compound; space group; case; method; remark; result; lab value
CdS; No. 154; -; rev-vdW-DF2; -; mean atomic volume 22.0 Å3/atom; CdS (F-43m): volume 24.81 Å³/atom (diffraction)
Ca2Ru2O7; Fd-3m; (110) surface; DFT (r2SCAN); -; valence band maximum below the vacuum level 5.14 eV; -
Ti2Ge; No. 194; -; DFT (r2SCAN); -; "real part of the dielectric function at 633 nm 1.1; ε″(633 nm) 19"; -
La2FeAlO6; R-3; -; r²SCAN+U; -; "largest phonon frequency in the Brillouin zone 733 cm^-1; average phonon frequency 338 cm^-1; first-moment Debye temperature 647 K; largest phonon band gap 37 cm^-1; phonon zero-point energy E_ZP 62.8 meV atom⁻¹; specific isochoric heat capacity c_v at T = 298 K 0.428 kJ/(kg K)"; -
CH3Br; P21/c; -; PET-OMat-S+D3(BJ) (machine-learned potential); -; formation energy per atom -0.29 eV per atom; -
TmRu; Pm-3m; (211) surface; DFT (r2SCAN); -; E_surf 1.96 J/m^2; -
KSb; P21/c; Te on Sb's site, site 4e at 0.32 0.6 0.29; r²SCAN+rVV10 with HSE06 band edges; -; full width at half maximum of the emission band at 300 K for electron capture at charge +1 0.31 eV; -
Ce2PtGa; No. 38; -; DFT (r2SCAN); -; bulk resistivity times mean free path along the axis where the product is largest 31.8 ×10⁻¹⁶ Ω m²; -
Pm-3m BaMoO3(110) on Pnma LaInO3(100); -; -; r²SCAN+rVV10; -; "minimum distance across the interface d_min 2.01 Å; interface dipole barrier 0.141 eV"; -
AuGeAs2; No. 12; -; BLYP; -; wavenumber of the lowest-lying optical phonon at the Brillouin zone centre (negative if imaginary) -28.18 cm^-1; -
ordered HgSe0.75S0.25; No. 31; -; r²SCAN + SOC; The undoped crystal's own electrons and holes change the coefficient by 10 μV/K or more up to 10¹⁹ per cm³ at 300 K, up to 10²⁰ at 600 K and up to 10²⁰ at 900 K, and the second set's often at heavier doping and lower temperature too. Those values, of which some even have their sign reversed, hang on the gap, and on giving electrons and holes the same relaxation time. r2SCAN usually makes a gap too narrow. HSE06 gives these bands a gap of 0.01 eV; "intrinsic c-axis thermopower at 300 K -91 μV K⁻¹; intrinsic c-axis thermopower at 600 K -78 μV K⁻¹; intrinsic c-axis thermopower at 900 K -69 μV K⁻¹"; -
Mg2Fe3Si3N8; No. 81; -; DFT (r2SCAN); the magnetic order is undecided; "largest local moment 3.31 μ_B; net magnetization 0.27 T; magnitude of the spin polarisation of the Fermi-level density of states 100 %; magnetic energy difference ΔE = E_other − E_FM (lowest-energy other order) -309 meV per magnetic atom"; -
BaSrAsH; No. 186; -; r²SCAN+rVV10; -; energy separation between the two highest valence bands 0.01 eV; -
ordered CaBr0.5Cl1.5; No. 12; -; r²SCAN+rVV10; -; "average Bader volume per Ca atom 13.4 Å³; average Bader volume per Br atom 39.3 Å³; average Bader volume per Cl atom 33.8 Å³"; -
La3Ni2Ga2; No. 57; -; DFT (r2SCAN); -; mean atomic volume 22.4 Å3/atom; -
8H-SiC; -; P on the C site (P_C), 2b site (1/3, 2/3, 0.47), under the growth conditions most favorable for the defect; r²SCAN with HSE06 band edges; -; formation energy at the VBM for charge state +1 -0.10 eV; -
ordered Mg0.5Cd0.5O; No. 166; In on the Cd site (In_Cd); hybrid DFT (HSE06); -; "(0/+) level relative to the valence band maximum 2.92 eV; (0/+) level's depth below the conduction band minimum 0.02 eV"; -
L12 Ti3Al; No. 221; -; hybrid DFT (HSE06); -; calculated band gap 0.00 eV; Ti3Al (P63/mmc): band gap 0 eV (metallic, no gap)
La10MgTi7O30; P3; -; DFT (r2SCAN); -; m_e* in the ab plane 2.4 m_0; -
TaGe2/α-Ga2O3(0001) metal-semiconductor junction; -; -; DFT (r2SCAN); -; specific interface energy γ_i 1.90 J/m^2; -
Be2GeSiP4; No. 82; -; PBE0; -; calculated band gap 2.23 eV; -
Y8AuSe4S3; No. 166; -; DFT (r2SCAN); -; band center ε_3p − E_F of occupied S states -5.46 eV; -
monoclinic Y2O3; C2/m; -; DFT (r2SCAN); -; "vibrational contribution to the free energy at 50 K 58 meV atom⁻¹; vibrational contribution to the free energy at 100 K 57 meV atom⁻¹; vibrational contribution to the free energy at 200 K 47 meV atom⁻¹; vibrational contribution to the free energy at 298 K 30 meV atom⁻¹; vibrational contribution to the free energy at 600 K -62 meV atom⁻¹; vibrational contribution to the free energy at 1000 K -240 meV atom⁻¹"; -
Ru in Pt at 650 K; -; -; DFT (r2SCAN); -; "Gibbs energy of GB segregation 0.074 eV; lowest site segregation energy ΔE_seg -0.165 eV; excess volume per solute atom -1.81 Å³"; -